compound & space group & case & theory & remark & result & experiment \\
\hline
delafossite AgInO$_2$ & - & +1.2% uniaxial deformation along [1-100] & HSEsol & - & calculated direct band gap 2.592 eV; strain energy 0.970 meV atom⁻¹; tension-positive uniaxial stress 1.800 GPa & unstrained AgInO2 (3-layer polytype, R-3m): smallest direct gap 3.0 eV (powder, diffuse reflectance) \\
BiSbTe3 & C2/m & - & HSE06+D3 & - & calculated direct band gap 0.649 eV & - \\
PbCdSSe & P63mc & at 1 GPa & RS-DDH & - & calculated direct band gap 2.090 eV & - \\
AgAlSe$_2$ & #156 & - & B3PW91 & - & calculated direct band gap 2.217 eV & AgAlSe2 (I-42d): band gap 2.55 eV \\
hexagonal Cu1 La3 Se7 Sn1 & P63, hexagonal & under biaxial strain of -1.2% in the (0001) plane & HSE06 hybrid DFT & - & calculated direct band gap 2.166 eV & - \\
BeZn4SeTe4 & Imm2 & +0.75% biaxial strain in the (001) plane & DFT (PBEsol) & - & calculated direct band gap 1.388 eV & - \\
GaAl$_2$BN$_4$ & #121 & -3% biaxial (001) strain at constant perpendicular cell length & r2SCANh & - & calculated direct band gap 4.506 eV & - \\
β-Si$_3$N$_4$ & #176 & -0.8% uniaxial deformation along [0001] & HSE06@PBE & - & calculated direct band gap 6.152 eV & unstrained Si3N4 (cubic spinel, Fd-3m): band gap 4.8 eV (powder, soft X-ray absorption and emission spectroscopy) \\
GeHfO$_4$ & #14 & - & PBEsol0+SOC & - & calculated direct band gap 5.106 eV & - \\
MgCdTeS & #6 & [001], [010] shear strain component = +1.8% & B1WC & - & calculated direct band gap 1.999 eV; strain energy 0.339 meV atom⁻¹; σ$_{shear}$ 0.216 GPa & - \\
Al$_7$As$_3$P$_4$ & #160 & - & HSE06 hybrid DFT & - & calculated direct band gap 2.934 eV & - \\
Pb$_3$Zn$_4$S$_7$ & #8 & - & GW (G₀W₀@PBEsol) & - & calculated direct band gap 2.001 eV & - \\
KInPo & #11 & - & HSE06 hybrid DFT & doubtful: the k-points may have missed a band edge, or a crossing of bands & calculated direct band gap 0.281 eV & - \\
BaSn2Te3 & C2/c & - & HSE06 hybrid DFT & - & calculated direct band gap 1.646 eV & - \\
SiSn(001) slab & #95 & d$_{slab}$ = 7.4 Å, hydrogen termination & HSE06 hybrid DFT & - & calculated direct band gap 2.248 eV & - \\
Mg$_8$SSe$_7$ & #156 & -1.5% biaxial strain parallel to (0001) & revPBE0 & - & calculated direct band gap 4.526 eV & - \\